First-principles data

Formula & Space group & System & Theory & Remark & Result & observed \\
\hline
Ir2 Lu1 & Fd-3m, cubic & - & HSE06, corrected for spin-orbit coupling & - & formation enthalpy -0.9 eV per atom & - \\
Ga1 Mg1 Sc1 Zn1 & F-43m, cubic & - & r2SCAN meta-GGA & - & average Bader volume of Sc 12.3 Å³; average Bader volume of Mg 6.1 Å³; average Bader volume of Zn 24.4 Å³; average Bader volume of Ga 28.5 Å³ & - \\
cubic double perovskite Ba₂FeMoO₆ & - & ε_biax = -0.8% in the (110) plane & r2SCAN meta-GGA & - & average volume per atom 13 Å³ per atom & unstrained Ba2FeMoO6 (Fm-3m): volume 13.13 Å³/atom (diffraction) \\
Si–Al–O–N glass (33.8 at.% Si, 6.4 at.% Al, 24.5 at.% O and 35.2 at.% N) & - & - & r²SCAN+rVV10 & a learned potential made the glass & amorphous limit of thermal conductivity (Cahill–Pohl) at 300 K 1.5 W/m·K; Cahill-Pohl lower limit to the thermal conductivity at high T 2.1 W/m·K; speed of sound (longitudinal) 9.09 km/s; shear sound velocity 5.18 km/s & - \\
Bi1 N1 Ti2 & P6₃/mmc, hexagonal & - & r2SCAN meta-GGA & - & Ti 3d orbital occupancy per atom 2.8; barycentre of the filled part of the Ti 3d band referenced to the Fermi energy -2.37 eV; Bi 6s orbital occupancy per atom 1.7; barycentre of the filled part of the Bi 6s band referenced to the Fermi energy -11.81 eV; Bi 6p orbital occupancy per atom 3.4; barycentre of the filled part of the Bi 6p band referenced to the Fermi energy -3.65 eV & - \\
La2ScInO6 & P21/c & - & DFT (PBEsol) & doubtful & reciprocal of the direction-averaged inverse hole effective mass 1.403 m_0 & - \\
As2 Cl3 P1 Sr6 & C2/m, monoclinic & - & r²SCAN+rVV10 & - & average Bader charge of Sr 1.46 e; average Bader charge of As -2.00 e; average Bader charge of P -2.03 e; average Bader charge of Cl -0.91 e & - \\
Mo2SSe3 & Pmn21 & - & DFT-LDA & doubtful: it includes the strain energy of another functional's geometry & relative energy vs. P21/m ordering -0.193 meV per atom & - \\
In4 Pt3 Rh1 Sr2 & P-4m2, tetragonal & - & r2SCAN meta-GGA & - & modulus of rigidity (G) 18.1 GPa; elastic modulus (E) 50.9 GPa; Poisson's ratio 0.41; crystal density 9.57 g/cc; K 89.2 GPa; A^U 0.24 & - \\
ZrNiGe & Pnma & +3% uniaxial strain along [100], other dimensions held & mBEEF & - & DOS near EF (about ±0.4 eV) 0.437 states/eV per atom & - \\
Bi2 O5 S1 & P1, triclinic & - & r²SCAN+rVV10 & - & net magnetization 0.0 μ_B/atom & - \\
Cu6 Ge1 Pt1 & P-6m2, hexagonal & - & r2SCAN meta-GGA & - & DOS near EF (about ±0.2 eV) 0.286 states/eV per atom & - \\